C9H9NO3S (P-1, #2) by r²SCAN+rVV10 -> volume 9.4 A^3/atom; vs experiment: volume 9.98 Å³/atom (296 K, diffraction)
HfSn2Se6 (C2/m) by MS1 (remark: doubtful: it includes the strain energy of another functional's geometry) -> ΔE_f -0.64 eV/atom
Co2Pd2SbAs (P4mm, #99) by SevenNet-l3i5 (machine-learned potential) -> frequency of the lowest Γ-point optical mode (negative values denote imaginary frequencies) 52.27 cm⁻¹
InGa4Sb3As2 (R3m, #160) by r2SCAN -> frequency of the lowest Γ-point optical mode (negative values denote imaginary frequencies) 30.77 cm⁻¹